First-principles data

Calculations on Co3PtN [Pm-3m] with r2SCAN yield a unscreened plasma energy of free electrons of 3.52 eV, a lowest plasmon of 20.05 eV, a sunlight absorbed by an opaque piece of 43 %, a daylight through a 10 nm film of 18 % and a mean interband ε2 from 800 to 2500 nm of 32. With r2SCAN, we obtain for Cu$_{3}$Sn [No. 194] an interband ε2 (3 eV) of 11 and an interband ε2 (5 eV) of 7.0. With r2SCAN+rVV10, we obtain for selenium monosulfide (SeS) [No. 70] (remark: has imaginary modes) a most imaginary phonon frequency of -53 cm-1 and a highest phonon frequency of 395 cm-1. With r2SCAN with HSE06 band edges, we obtain for a $\mathrm{Vac_{S}}$ center in B$_{2}$CS [No. 122] (remark: further charges may be stable) a transition level above valence band (+2/+1) of 0.37 eV, a transition level below conduction band (+2/+1) of 1.85 eV, a transition level above valence band (+1/0) of 0.88 eV and a transition level below conduction band (+1/0) of 1.34 eV. With r2SCAN+rVV10, we obtain for CuAuSeO$_{4}$ [No. 74] a density of 7.89 g/cm³, an energy above competing phases of 224 meV/atom, a cohesive energy of 3.56 eV/atom and a states at Fermi level of 0.06 per eV per atom. Calculations on a $\mathrm{Pb_{Bi}}$ center in Bi$_{3}$B$_{5}$O$_{12}$ [No. 62] (on the 4c site with fractional coordinates (0.04, 0.25, 0.19)) with r2SCAN+rVV10 with HSE06 band edges (remark: further charges may be stable) yield a unpaired electrons (charge 0) of 1 and a unpaired electrons (charge -1) of 0.00. With r2SCAN, we obtain for Ti$_{6}$C$_{5}$ [No. 12] a states at the Fermi level of 0.27 per eV per atom. Calculations on Ta4AuC2As [P-6m2] (+1.6% biaxial strain in the (0001) plane) with TM yield a density of states within about 0.2 eV of the Fermi level of 0.332 states/eV per atom, an energy relative to the unstrained cell of 6.870 meV/atom and a mean in-plane stress, positive in tension of 5.264 GPa. With r2SCAN+rVV10 with HSE06 band edges, we obtain for a $\mathrm{P_{S}}$ center in anorpiment (diarsenic trisulfide) (Wyckoff position 2i (0.31, 0.78, 0.62), at the chemical potential limit that most favours the defect) a formation energy with Fermi level at valence band top (charge +1) of 1.05 eV, a formation energy with Fermi level at valence band top (charge 0) of 1.92 eV and a formation energy with Fermi level at valence band top (charge -1) of 3.10 eV. Calculations on DyUSe$_{4}$ [No. 12] with r2SCAN+rVV10 yield a formation energy of -1.63 eV/atom. With r2SCAN, we obtain for the InPaO$_{4}$(112) surface [No. 141] a surface ionization energy of 6.77 eV. Calculations on Ca$_{2}$Pd$_{3}$Zn [No. 166] with r2SCAN yield a mean Bader charge (Ca) of 1.33 e, a mean Bader charge (Pd) of -0.90 e and a mean Bader charge (Zn) of 0.03 e. Calculations on Cl vacancy in PrErH2Cl4 [P-6m2] (site 2h at 1/3 2/3 0.37) with r2SCAN+rVV10 with HSE06 band edges (remark: further charges may be stable) yield a zero phonon line (hole capture at charge 0) of 3.32 eV, a mean phonon energy (hole capture at charge 0) of 70 meV and an emission peak if radiative (hole capture at charge 0) of 2.64 eV. Calculations on BaCoPaO$_{5}$ [No. 15] with r2SCAN+U yield an electrons per atom (filled shells, Pa 5f) of 1.5, a band centre from the valence band top (filled shells, Pa 5f) of -1.96 eV, an electrons per atom (filled shells, O 2p) of 4.9 and a band centre from the valence band top (filled shells, O 2p) of -2.19 eV. Calculations on HfAuCuZn [No. 216] with PET-OMat-S (machine-learned potential) yield a lowest optical phonon at the zone centre (negative if imaginary) of 102.0 cm⁻¹. With MS1, we obtain for β-GaS [P63/mmc] (+1.5% uniaxial strain along [11-20], other dimensions held) a calculated band gap of 2.03 eV. As measured, unstrained GaS (P63/mmc) has a band gap of 2.5 eV. With r2SCAN, we obtain for the (110) face of strontium scandate (SrSc$_{2}$O$_{4}$) [No. 63] a surface energy of 1.11 J/m2. Calculations on indium orthovanadate (InVO$_{4}$) [No. 62] with r2SCAN+rVV10 yield a volume of 13.5 Å³/atom. As measured, InVO4 (Cmcm) has a volume of 13.53 Å³/atom (diffraction). Calculations on Fe$_{5}$Nb(PO$_{4}$)$_{6}$ [No. 1] with r2SCAN+U yield a distance to the next valence band of its spin of 1.20 eV and a distance to the valence top of the other spin of 0.45 eV. With r2SCAN+rVV10, we obtain for Cs$_{2}$Sc$_{2}$PaTe$_{6}$ [No. 12] an energy above hull of 7 meV/atom, a cohesive energy of 4.27 eV/atom, a density of 5.17 g/cm³ and a formation energy with spin-orbit coupling of -1.371 eV/atom. With r2SCAN shifted to the HSE06 gap with spin–orbit coupling, we obtain for C$_{5}$H$_{6}$BiCl$_{4}$N [No. 9] an onset of direct absorption at 1 per μm of 3.77 eV, a calculated onset above band gap of 0.00 eV, an onset of direct absorption at 10 per μm of 4.01 eV, a direct absorption at 589 nm of 0.00 per μm and an efficiency of an ideal solar cell 0.5 μm thick by direct absorption of 0.3 %. With r2SCAN, we obtain for HfCo8 [I4/mmm] a largest atomic moment of 1.79 μB, a magnetisation of 1.39 T, a size of the spin polarisation at Fermi level of 70 % and a lead of parallel spins over the best other order of 151 meV per magnetic atom. Calculations on Y2Ir2Zn [Immm] with SevenNet-0 (machine-learned potential) yield a volume of 20.4 Å³/atom. Calculations on Ba$_{5}$OS$_{4}$ [No. 79] with r2SCAN+rVV10 yield a mean on site force constant (Ba) of 77 N/m, a mean on site force constant (O) of 42 N/m and a mean on site force constant (S) of 68 N/m. With r2SCAN shifted to the HSE06 gap, we obtain for Li2Pb3US6 [C2/m, #12] a calculated onset above band gap of 0.08 eV, an onset of direct absorption at 10 per μm of 3.61 eV, a direct absorption at 589 nm of 0.00 per μm and an efficiency of an ideal solar cell 0.5 μm thick by direct absorption of 9.3 %. With r2SCAN+rVV10, we obtain for CaMoO$_{4}$ (112) (I4$_{1}$/a)/Sb$_{2}$Te$_{3}$ (0001) (R$\bar{3}$m), coincidence cell 2 a work of separation of 0.285 J/m², a shortest distance across of 2.93 Å and an interface dipole of 0.146 eV. Calculations on the rutile tantalum(IV) oxide(111) surface with r2SCAN yield a surface energy of 1.33 J/m2. Calculations on Ca$_{5}$SiO$_{4}$(PO$_{4}$)$_{2}$ [No. 19] with r2SCAN yield an electron mass (along b) of 0.57 m_e, an electron mass (along a) of 0.57 m_e and an electron mass (along c) of 0.62 m_e. With r2SCAN, we obtain for the (011) surface of SrSiO3 [P-1] (ending in O over Sr) a surface energy of 0.76 J/m2. With r2SCAN, we obtain for AgCuAl2S4 [I-42m] (at 300 K) a cubic forces at classical thermal displacements percent of harmonic of 21, a four phonon percent of heat carrying phonons scattering of 18 and a tunnelling percent of conductivity of 4. With r2SCAN, we obtain for Ta3Fe3O [Fd-3m] a calculated band gap of 0.00 eV. With r2SCAN, we obtain for Y$_{3}$Co$_{2}$Ge$_{3}$ [No. 63] a mean phonon frequency (Y) of 143 cm-1, a mean phonon frequency (Co) of 166 cm-1 and a mean phonon frequency (Ge) of 168 cm-1.